First-principles data

1T-vanadium(IV) sulfide [P-3m1, trigonal] by r²SCAN+rVV10 => crystal density 3.62 g/cm^3
Li2AuSn2 [I41/amd, tetragonal] by DFT (r2SCAN) => absorption cross section per particle volume (C_abs/V) for a small sphere immersed in water, 400 to 700 nm 16 μm²/μm³, absorption cross section per particle volume (C_abs/V) for a small sphere immersed in water, 700 to 1350 nm 10 μm²/μm³
Hf6MnSe2 [P-62m] by DFT (r2SCAN) => V/N 18.9 Å^3/atom
Ta5GaGe2 [I4/mcm] by DFT (r2SCAN) => absorption cross section per particle volume (C_abs/V) for a small sphere immersed in water, 400 to 700 nm 13 μm²/μm³, absorption cross section per particle volume (C_abs/V) for a small sphere immersed in water, 700 to 1350 nm 4.9 μm²/μm³
Sr4As2O [I4/mmm] by r²SCAN+rVV10 => nearest-neighbour bond length d(Sr–O) 2.41 angstrom, nearest-neighbour bond length d(Sr–As) 3.11 angstrom
SrTiSi3O9 [P-6c2, hexagonal] by DFT (r2SCAN) (remark: signs depend on the cell's orientation) => ionic Pockels coefficient r22 -1.11 pm/V
Zr3GeO [Cmcm, orthorhombic] by vdW-DF2 (remark: doubtful: it includes the strain energy of another functional's geometry) => formation energy per atom -1.42 eV/atom
Sc2MgO [R-3m, rhombohedral] by DFT (r2SCAN) => formation energy per atom -1.58 eV/atom
Zr2NiZn6 [P-3m1, trigonal] by DFT (r2SCAN) (remark: metallic, and in good metals electrons carry most of the heat) => bulk-to-shear modulus ratio 2.70, longitudinal sound velocity 4.84 km/s, transverse elastic wave velocity vt 2.41 km/s, mean sound velocity vm 2.70 km/s, θ_Debye 324 K, minimum lattice thermal conductivity κ_min 0.87 W/mK
Mg4S2SeTe [C2/m, monoclinic] by DFT (PBEsol) (remark: doubtful) => directional harmonic mean hole mass ⟨1/mh*⟩⁻¹ 0.337 m_e
Nb2VC2 [C2/m], (20-1) surface, ending in Nb over NbC2 by DFT (r2SCAN) => Nb surface-atom displacement along the outward normal, referenced to the slab center -0.12 angstrom
YGaF6 [C2/m, monoclinic] by DFT (r2SCAN) => r2SCAN gap without SOC 7.07 eV
C2H9ClFeN3O3S [P-1] by r²SCAN+rVV10 => V/N 10.6 Å^3/atom [measured: volume = 11.19 Å³/atom (153 K, diffraction)]
Na2Mg2P3O9N [P213, cubic], evaluated at temperature T = 600 K by DFT (r2SCAN) => cubic force at classical thermal amplitudes (% of harmonic) 18, percentage of the inverse lifetime of heat-carrying phonons due to four-phonon collisions 28, coherence contribution to lattice thermal conductivity in percent 56
Ti4TaAl5 [P2/m, monoclinic], neutral Ti on the Al site (site 1 of 3), 30-atom supercell by hybrid DFT (HSE06) => DOS within ~0.4 eV of EF 0.582 states/eV per atom
PbYCuS3 [Pnma, orthorhombic] by hybrid DFT (HSE06) => calculated minimum vertical gap between the valence and conduction bands 2.53 eV, calculated electronic band gap Eg with SOC included 2.09 eV, calculated min. direct gap (incl. SOC) 2.25 eV